Formula  Space group  Functional  Result  experiment
Ni$_{3}$Al$_{4}$  Ia$\bar{3}$d, cubic  r²SCAN  shear modulus μ 101 GPa; E 248 GPa; Poisson's ratio ν 0.23; theoretical density 5.21 g/cm³; inverse volume compressibility 154 GPa; universal anisotropy index A^U 0.02  -
Tl$_{2}$TeCl$_{6}$  Fm$\bar{3}$m, cubic  r2SCAN+rVV10  shear modulus μ 10.5 GPa; E 27.3 GPa; Poisson's ratio ν 0.30; theoretical density 4.97 g/cm³; inverse volume compressibility 22.8 GPa; universal anisotropy index A^U 0.27  -
Y6CN2  C2/m  r²SCAN  shear modulus μ 36 GPa; E 94 GPa  -
Li$_{3}$Nb$_{4}$O$_{12}$  P1, triclinic  r2SCAN+rVV10  shear modulus μ 62 GPa; E 154 GPa  -
TiVCP  P$\bar{6}$m2, hexagonal  r²SCAN  shear modulus μ 153 GPa; E 372 GPa; Poisson's ratio ν 0.21; theoretical density 5.01 g/cm³; inverse volume compressibility 216 GPa; universal anisotropy index A^U 0.33  -
MgGa$_{2}$GeSb$_{4}$  I$\bar{4}$2m, tetragonal  r2SCAN+rVV10  shear modulus μ 26 GPa; E 67 GPa  -
Ti$_{2}$TaSn  Cmcm, orthorhombic  r²SCAN  shear modulus μ 64.3 GPa; E 168 GPa; Poisson's ratio ν 0.31; theoretical density 9.17 g/cm³; inverse volume compressibility 144 GPa; universal anisotropy index A^U 0.24  -
Ba2CuAgSb2  P-6m2  r2SCAN+rVV10  shear modulus μ 31.5 GPa; E 77.6 GPa; Poisson's ratio ν 0.23; theoretical density 6.35 g/cm³; inverse volume compressibility 46.6 GPa; universal anisotropy index A^U 0.21  -
Ba$_{2}$CaCrO$_{6}$  Fm$\bar{3}$m, cubic  r²SCAN  shear modulus μ 64.5 GPa; E 165 GPa; Poisson's ratio ν 0.28; theoretical density 5.56 g/cm³; inverse volume compressibility 125 GPa; universal anisotropy index A^U 0.08  -
FeAs2O6  C2/m  r2SCAN+U  shear modulus μ 75.6 GPa; E 196 GPa; Poisson's ratio ν 0.30; theoretical density 5.47 g/cm³; inverse volume compressibility 150 GPa; universal anisotropy index A^U 1.1  -
Sc$_{4}$NiGe$_{8}$  Pmm2, orthorhombic  r²SCAN  shear modulus μ 57 GPa; E 142 GPa  -
Ti$_{4}$Fe$_{7}$Ge$_{6}$  Im$\bar{3}$m, cubic  r²SCAN  shear modulus μ 60.6 GPa; E 157 GPa; Poisson's ratio ν 0.29; theoretical density 7.25 g/cm³; inverse volume compressibility 126 GPa; universal anisotropy index A^U 0.11  -
Ba$_{5}$Ir$_{4}$VO$_{18}$  P1, triclinic  r²SCAN  shear modulus μ 19 GPa; E 50 GPa  -
Sr$_{2}$Ir$_{4}$InSb$_{3}$  P$\bar{4}$m2, tetragonal  r²SCAN  shear modulus μ 41.1 GPa; E 111 GPa; Poisson's ratio ν 0.35; theoretical density 10.8 g/cm³; inverse volume compressibility 120 GPa; universal anisotropy index A^U 0.10  -
LaAgTe$_{2}$  P2/m, monoclinic  r2SCAN+rVV10  shear modulus μ 13.8 GPa; E 37.0 GPa; Poisson's ratio ν 0.34; theoretical density 6.24 g/cm³; inverse volume compressibility 38.2 GPa; universal anisotropy index A^U 1.5  -
Y$_{8}$Ag$_{2}$In  C2/m, monoclinic  r²SCAN  shear modulus μ 24.6 GPa; E 63.7 GPa; Poisson's ratio ν 0.30; theoretical density 5.44 g/cm³; inverse volume compressibility 52.2 GPa; universal anisotropy index A^U 0.81  -
V$_{4}$Mn$_{3}$Fe  Pmmm, orthorhombic  r²SCAN  shear modulus μ 86.2 GPa; E 200 GPa; Poisson's ratio ν 0.16; theoretical density 6.63 g/cm³; inverse volume compressibility 98.5 GPa; universal anisotropy index A^U 0.00  -
t-LiFeO$_{2}$  Pna2$_{1}$, orthorhombic  r2SCAN+U  shear modulus μ 40.7 GPa; E 106 GPa; Poisson's ratio ν 0.30; theoretical density 3.57 g/cm³; inverse volume compressibility 87.2 GPa; universal anisotropy index A^U 0.02  LiFeO2 (cubic, Fm-3m): density 4.368 g/cm³ (single crystal); LiFeO2 (disordered rock salt, Fm-3m): bulk modulus 152.8 GPa (300 K, synchrotron powder XRD)
Ta6NbVP8  Cmm2  r²SCAN  shear modulus μ 124 GPa; E 310 GPa  -
TaIrPd$_{2}$  Amm2, orthorhombic  r²SCAN  shear modulus μ 107 GPa; E 283 GPa; Poisson's ratio ν 0.32; theoretical density 16.2 g/cm³; inverse volume compressibility 265 GPa; universal anisotropy index A^U 0.30  -
Rb$_{2}$CaCeO$_{4}$  P2/m, monoclinic  r²SCAN  shear modulus μ 41.4 GPa; E 105 GPa; Poisson's ratio ν 0.27; theoretical density 4.88 g/cm³; inverse volume compressibility 74.8 GPa; universal anisotropy index A^U 0.49  -
Y3Fe2Sn4  P-1  r²SCAN  shear modulus μ 40.4 GPa; E 103 GPa; Poisson's ratio ν 0.27; theoretical density 6.67 g/cm³; inverse volume compressibility 73.3 GPa; universal anisotropy index A^U 1.2  -
Ca3La3Pt4  Amm2  r²SCAN  shear modulus μ 20.0 GPa; E 54.5 GPa; Poisson's ratio ν 0.36; theoretical density 8.35 g/cm³; inverse volume compressibility 64.6 GPa; universal anisotropy index A^U 0.13  -
Sc3ZrO  Cm  r2SCAN+rVV10  shear modulus μ 50 GPa; E 126 GPa  -
Cs8Hg7CrH8F48  Cm  r²SCAN  shear modulus μ 7 GPa; E 19 GPa  -
Zr5S8  R-3m  r²SCAN  shear modulus μ 48.1 GPa; E 119 GPa; Poisson's ratio ν 0.24; theoretical density 4.30 g/cm³; inverse volume compressibility 74.5 GPa; universal anisotropy index A^U 0.57  -
CuGeTeO$_{6}$  C2/c, monoclinic  r²SCAN  shear modulus μ 48.0 GPa; E 128 GPa; Poisson's ratio ν 0.33; theoretical density 6.14 g/cm³; inverse volume compressibility 115 GPa; universal anisotropy index A^U 3.2  -
Ti$_{2}$GeN  P6$_{3}$/mmc, hexagonal  PBEsol  shear modulus μ 97 GPa; E 248 GPa  -
CoNi$_{9}$  Cmcm, orthorhombic  r²SCAN  shear modulus μ 93 GPa; E 244 GPa  -
geikielite (MgTiO3)  R-3  r2SCAN+U  shear modulus μ 96 GPa; E 244 GPa  -
PtTe$_{2}$F  C2/m, monoclinic  r2SCAN+rVV10  shear modulus μ 18.0 GPa; E 46.9 GPa; Poisson's ratio ν 0.30; theoretical density 8.63 g/cm³; inverse volume compressibility 31.7 GPa; universal anisotropy index A^U 6.8  -
rock-salt SnS  Fm-3m  r²SCAN  shear modulus μ 33.4 GPa; E 84.2 GPa; Poisson's ratio ν 0.26; theoretical density 5.10 g/cm³; inverse volume compressibility 58.5 GPa; universal anisotropy index A^U 1.6  SnS (Pnma): shear modulus 14.5 GPa (ultrasonic pulse echo), Young's modulus 39.6 GPa (ultrasonic pulse echo), Poisson's ratio 0.251 (polycrystal, 97% dense, ultrasonic longitudinal and transverse speeds), density 5.08 g/cm³ (288 to 298 K), bulk modulus 36.6 GPa (synchrotron powder XRD under pressure)